Formula	Symmetry	System	expt.	Method	Remark	Result
SmScO3	Pnma	-	-	optB86b-vdW	-	compression modulus 172 GPa
tetragonal La<sub>2</sub>Ir<sub>4</sub>InGa<sub>3</sub>	P-4m2, no. 115	Pb<sub>In</sub> defect, 1 out of 4	-	optPBE-vdW	doubtful: it includes the strain energy of another functional's geometry	substitutional energy 0.80 eV
orthorhombic Mn<sub>5</sub>Ni<sub>6</sub>Al	Immm, no. 71	-	-	DFT (PBEsol)	-	net magnetic moment μ 1.75 μ_B/atom
orthorhombic CsKPdTe<sub>2</sub>	Imm2, no. 44	-	-	r²SCAN+rVV10	-	number of 5s electrons per tellurium atom in filled states 1.8; mean energy of the filled tellurium 5s states measured from the valence band edge -10.69 eV; number of 5p electrons per tellurium atom in filled states 4.8; mean energy of the filled tellurium 5p states measured from the valence band edge -2.00 eV
Mn5Nb(PO4)6	P1	-	-	hybrid DFT (HSE06)	-	largest magnitude of the magnetisation integrated over one Mn-centred atomic sphere 4.27 Bohr magnetons
tetragonal Hg<sub>2</sub>Cd<sub>2</sub>ZnTe<sub>5</sub>	I-4m2, no. 119	-	-	r²SCAN and r²SCAN+rVV10	-	ion-clamped dielectric constant 9.97; lattice contribution to the static dielectric constant 4.74; refractive index (RI) 3.16; refractive index anisotropy (Δn) 0.082; sub-bandgap reflectance 0.269; α<sub>el</sub> 59.5 Å³ per formula unit
orthorhombic Mn<sub>2</sub>SnO<sub>4</sub> (manganese orthostannate)	Pbam, no. 55	-	-	r²SCAN+U	-	number of 3d electrons per manganese atom in filled states 5.2; mean energy of the filled manganese 3d states measured from the valence band edge -3.05 eV; number of 5s electrons per tin atom in filled states 0.6; mean energy of the filled tin 5s states measured from the valence band edge -7.83 eV; number of 5p electrons per tin atom in filled states 0.9; mean energy of the filled tin 5p states measured from the valence band edge -5.47 eV
Tm<sub>2</sub>O<sub>2</sub>S(0001)/Ar(111) interface	-	-	-	r²SCAN+rVV10 with HSE06 band edges	4f levels left out	valence band offset E<sub>v</sub>(film) − E<sub>v</sub>(substrate) 5.12 eV; conduction band offset E<sub>c</sub>(film) − E<sub>c</sub>(substrate) -1.16 eV
YGaS3	Ama2	S on Ga's site, in the growth that favours it most	-	r²SCAN+rVV10 with HSE06 band edges	further charges may be stable	formation energy (charge +3, Fermi level at VBM) -0.36 eV; formation energy (charge +2, Fermi level at VBM) 0.35 eV; formation energy (charge +1, Fermi level at VBM) 0.90 eV; formation energy (charge 0, Fermi level at VBM) 1.65 eV; formation energy (charge -1, Fermi level at VBM) 2.73 eV; formation energy (charge -2, Fermi level at VBM) 5.03 eV
orthorhombic BaSn<sub>2</sub>S<sub>5</sub>(011) surface	Pccn, no. 56	terminated by S over S and S, from the bulk band edges	-	r²SCAN+rVV10	-	surface electron affinity χ 4.31 eV
YIr<sub>2</sub>(100)/RbI(100)	-	-	-	r²SCAN+rVV10	-	closest atomic contact across the interface 3.08 Å; interface dipole 0.64 eV
NiRhPt	Cmcm	-	-	DFT (r2SCAN)	-	Ni–Pt nearest-neighbor distance 2.58 Å; Ni–Rh nearest-neighbor distance 2.58 Å
orthorhombic MgP<sub>2</sub>	Cmce, no. 64	-	-	HSE06 + SOC	-	intrinsic S<sub>aa</sub>(900 K) -363 uV/K; undoped b-axis Seebeck coefficient at 900 K -346 uV/K; intrinsic Seebeck coefficient along the c axis at 900 K -483 uV/K
trigonal NiU<sub>2</sub>O<sub>6</sub>	P321, no. 150	-	-	r²SCAN+U	-	energy above the ground-state hull 0.0 meV per atom; mass per unit volume 8.78 g/cc
chalcopyrite Ga<sub>2</sub>SbAs	-	n-type conduction	-	HSE06 + SOC	-	max. power factor/τ (Seebeck magnitude ≥ 100 μV/K, T = 300 K) 12 ×10¹⁰ W/(m K² s); max. power factor/τ (Seebeck magnitude ≥ 100 μV/K, T = 600 K) 39 ×10¹⁰ W/(m K² s)
Ti2Re	P-3m1	-	-	hybrid DFT (HSE06)	doubtful: it includes the strain energy of another functional's geometry	formation energy per atom -0.36 eV atom⁻¹
tetragonal CaY<sub>4</sub>Mg<sub>3</sub>Al<sub>4</sub>Hf<sub>4</sub>O<sub>24</sub>	I-4, no. 82	-	-	r²SCAN+U, at the ground state's structure	-	Ce(III) 5d level depth below E<sub>C</sub> (est.) 0.80 eV
tetragonal ZrNb	P4/nmm, no. 129	-	-	DFT (r2SCAN)	-	DOS at the Fermi level 1.38 per eV per atom
hexagonal Laves phase zirconium dialuminide	-	-	formation enthalpy -168.9 kJ/mol (C14 Laves, MgZn2 type (hP12), 298 K, solution calorimetry in liquid Al)	PET-OMATPES (a learned potential that was trained on r²SCAN), at its own relaxed structure and not DFT's	-	formation energy per atom -0.60 eV atom⁻¹
hexagonal NdCuSi	P6<sub>3</sub>/mmc, no. 194	-	-	DFT (r2SCAN)	-	resistivity–mean free path product along the worst axis 68.1 ×10⁻¹⁶ Ω m²
a-La<sub>2</sub>Si<sub>2</sub>O<sub>7</sub>	-	Sn<sub>Si</sub> defect, mean across sites	-	DFT (r2SCAN)	the same calculation in HSE06 failed its lab check; a learned potential made the glass	donor level (+/0) above E<sub>v</sub> 0.29 eV; acceptor level (0/-) above E<sub>v</sub> 3.06 eV; double acceptor level (-/2-) above E<sub>v</sub> 2.18 eV; transition level (0/2-) above E<sub>v</sub> 2.62 eV
orthorhombic BaMg<sub>2</sub>SeS<sub>2</sub>	Immm, no. 71	-	-	DFT (PBEsol)	doubtful	hole effective mass m<sub>h</sub>* harmonically averaged over directions 0.437 m_e
beta-lanthanum disulfide(100) surface	-	terminated by half a layer of S over half a layer of S, LaS, LaS and S	-	DFT (r2SCAN)	-	average surface stress (f<sub>xx</sub> + f<sub>yy</sub>)/2 (positive in tension) 0.2 N/m
hexagonal HfTiSi	P-62m, no. 189	-	-	DFT (r2SCAN)	-	Im ε<sub>inter</sub> at ħω = 0.5 eV 49; Im ε<sub>inter</sub> at ħω = 0.75 eV 34; Im ε<sub>inter</sub> at ħω = 1 eV 28; Im ε<sub>inter</sub> at ħω = 1.25 eV 35; Im ε<sub>inter</sub> at ħω = 1.5 eV 42; Im ε<sub>inter</sub> at ħω = 2 eV 19